DFT results

With LDA, we obtain for trigonal KMoOsO6 in P312, #149 (constrained to the KCrOsO6 lattice) a largest local magnetic moment (spin contribution) of 1.083 μ_B.
In the lab, CsFe2Se3 (Cmcm) shows an ordered moment of 1.705 μB (single crystal, for Fe, 4 K, single-crystal neutron diffraction). Calculations on CsFe2Se3 in Cmcm with HISS yield a largest local magnetic moment (spin contribution) of 2.966 μ_B.